formula, space group, system, experiment, functional, remark, result
NaLiSbBr4, I-4m2, -, -, "r2SCAN+rVV10, for the best-conducting or the mean polarisation", -, energy of the lowest-lying plasmon mode for the most conducting or the mean polarization 2.59 eV
HfTa2O6F2, Cm, "gap: HSE06, wavelength: 589, thickness: 500", -, r2SCAN with independent particles and HSE06's gap, -, IPA optical dielectric constant 3.92
YSc2Se3I3, Pmmn, -, -, DD-r2SCANH with spin-orbit coupling, -, calculated band-gap energy 2.77 eV
Mg8Sn3Ge, Pm-3m, -, -, PET-OMAD-S (machine-learned potential), -, E_form -0.22 eV per atom
A15 Mo₃Ga, -, -, "volume = 15.05 Å³/atom (35 K, diffraction)", PET-OMat-S (machine-learned potential), -, mean atomic volume 15.2 Å³/atom
tetragonal MgPbSe₂, "P4/mmm, tetragonal", -, -, PBEsol, -, D(E) averaged from about 0.4 eV below to about 0.4 eV above E_F 0.049 states/eV per atom; enthalpy of mixing ΔH_mix from the Fm3̄m end members PbSe and MgSe 118.8 meV/atom
SiSe2, P3221, -, -, SCAN, -, hole effective mass m_h* harmonically averaged over directions 1.077 m0
orthorhombic CuSiNS, "Pca2₁, orthorhombic", -, -, r2SCAN, -, net magnetic moment μ 0.00 μB per atom
tetragonal Mn₂Co₂C, "P4/mmm, tetragonal", -, -, PBE, -, E_form 0.07 eV per atom
cubic Bi₃Cr₃O₁₁, "Pn3̄, cubic", -, -, r2SCAN+U, the magnetic order is undecided, maximum atomic magnetic moment μ_max 1.80 Bohr magnetons; magnetization 0.30 T; abs((N_↑ − N_↓)/(N_↑ + N_↓)) at E_F 100 %
monoclinic LiZn₂V₃O₈, "C2/m, monoclinic", -, -, r2SCAN+U, -, net magnetic moment μ 0.00 μB per atom
Ar4CsKSe, P-6m2, -, -, r2SCAN, -, mean atomic volume 36.5 Å³/atom
tetragonal CuAl₃, "I4/mmm, tetragonal", -, -, MACE-MPA-0 (machine-learned potential), -, E_form -0.02 eV per atom
HfTaC2, R-3m, on the lattice of HfZrC2, -, LDA, -, D(E) averaged from about 0.2 eV below to about 0.2 eV above E_F 0.311 states/eV per atom; mean Fermi speed 6.814 10⁵ m/s
monoclinic NaSn₂O₂F₅, "C2/m, monoclinic", -, -, r2SCAN+rVV10, -, mass per unit volume 3.95 g/cm3; energy above the convex hull of competing phases 86 meV/atom; cohesive energy of the solid 4.32 eV per atom
parascandolaite (KMgF₃), -, -, Grüneisen parameter = 1.6, "a learned potential, quasi-harmonic to first order, on a structure that the potential relaxed and DFT didn't", -, "MLIP-predicted CLTE at room temperature, averaged over the three axes 17.6 ppm/K; average coefficient of linear thermal expansion between 300 and 1000 K from a machine-learned interatomic potential 19.7 ppm/K; thermodynamic Grüneisen parameter at room temperature computed with a machine-learned interatomic potential 1.44; MLIP-predicted isochoric thermal pressure coefficient at room temperature 4.08 MPa/K; axial thermal expansivity along a at room temperature using a machine-learned force field 17.6 ppm/K; linear thermal expansion coefficient along the b axis at room temperature from a machine-learned potential 17.6 ppm/K"